crystal, space group, case, theory, result, observed
rhombohedral ordered MgS0.5Te0.5(11-20) surface, "R3m, rhombohedral", film thickness 12.8 Å, HSE06 hybrid DFT, surface energy σ 0.3 J m⁻², -
triclinic ZnIn2TeSe3, "P1, triclinic", "H(i), at the defect's most favorable μ limit", r²SCAN+rVV10 with HSE06 band edges, "defect formation energy ΔH_D,q (q = +1, E_F = E_V) 0.58 eV; defect formation energy ΔH_D,q (q = -1, E_F = E_V) 3.17 eV", -
tetragonal BeCdSi2P4, "I-4, tetragonal", -, "derived from AMSET without the carriers' screening of phonons (r²SCAN's bands fitted to HSE06's, with spin-orbit coupling), and from the phonons' Boltzmann equation (r²SCAN)", n-type zT_max at 600 K with κ_lat extrapolated from 300 K 0.237, -
tetragonal In2S3 (indium sulfide), "I41md, tetragonal", -, r²SCAN+rVV10, E_form -0.7 eV per atom, In2S3 (I41/amd): formation enthalpy -356 kJ/mol
cubic LiRuAl2(210) surface, "Fm-3m, cubic", -, GGA-PBEsol, WF 3.9 eV, -
CsCl-type OsAl, -, -, r2SCAN meta-GGA, E_form -0.4 eV per atom, "formation enthalpy -77 kJ/mol (powder, direct synthesis calorimetry)"
Ca3Ce2HfN6, C2/m, -, r2SCAN meta-GGA, E above hull 16 meV/atom; atomization energy per atom 5.71 eV per atom; ρ_calc 6.23 g/cm^3; formation energy per atom including spin-orbit coupling -1.606 eV per atom, -
triclinic PtH2Br4, "P-1, triclinic", -, r²SCAN+rVV10 shifted to the HSE06 gap, RI (long-wavelength limit) 2.09; ε_∞ 4.37; real part of the complex refractive index at 589 nm 2.17; Δn (long-wavelength limit) 0.301; Δn at 589 nm 0.336; V_d 17, -